Simulation summary

At the r2SCAN level, Hf3S4 in No. 221 shows a formation energy of -1.5 eV atom⁻¹.
At the PBE+D3(BJ) level, a sheet of PtAsBr in No. 156 (4 layers) shows a cleaving energy of 0.5 J m-2.
According to r2SCAN, rock-salt strontium sulphide (-1.5% biaxial strain in the (001) plane) has a V/N of 27 Å3/atom. In experiments on unstrained SrS (Fm-3m), the volume is 27.26 Å³/atom (diffraction).
At the PBEsol level, cubic BaF2 in Fm-3m (remark: doubtful) shows a hole effective mass m_h* harmonically averaged over directions of 3.578 m_e.
At the LDA level, CsAu (caesium auride) in No. 221 shows a modulus of rigidity (Hill average) of 9.20 GPa, a Hill-averaged Young's modulus of 24.11 GPa, an elastic modulus C11 of 27.25 GPa, an elastic modulus C12 of 18.21 GPa and an elastic modulus C44 of 14.75 GPa.
At the r2SCAN level, MoS2: monolayer MoS2 with 1 Mo and 2 S removed, structure e1d464 shows an E_rel (start = 0) of -1.02 eV.
According to r2SCAN, LiEuSb in No. 187 has a crystal density of 5.73 g/cm3, a formation energy ΔE_cp relative to the most competing phases of 113 meV atom⁻¹, an atomisation energy per atom of 3.10 eV atom⁻¹ and a density of states at the Fermi level of 0.48 per eV per atom.
According to PBEsol, BeZnSeTe in R3m (+2% uniaxial strain along [0001]) has an elastic modulus C33 of 123.0 GPa, an elastic modulus C44 of 29.06 GPa, a total energy per atom referenced to zero strain of 2.888 meV atom⁻¹, a σ_uniaxial (tensile > 0) of 2.251 GPa, a ν_H of 0.261 and a polycrystalline longitudinal sound velocity of 4.513 km/s.
At the r2SCAN+rVV10, averaged at 300 K level, In4TeSe3 in No. 156 shows a mean hole effective mass m_h* of 0.29 m_e.
At the GW (G0W0@PBE) level, CdTe (cadmium(II) telluride) (+3% biaxial strain in the (001) plane) shows a computed minimum direct band gap of 1.209 eV. In experiments on unstrained CdTe (β, F-43m), the band gap is 1.44 eV (300 K).
At the r2SCAN level, KAlO2 in Fd-3m shows a V/N of 16 Å3/atom. Measurements on KAlO2 (Pbca) find a volume of 14.35 Å³/atom (300 K, diffraction).
According to r2SCAN+rVV10, Ag2PtBr6 in P-3 has a crystal density of 5.92 g/cm3, a formation energy ΔE_cp relative to the most competing phases of 24 meV atom⁻¹ and an atomisation energy per atom of 2.76 eV atom⁻¹.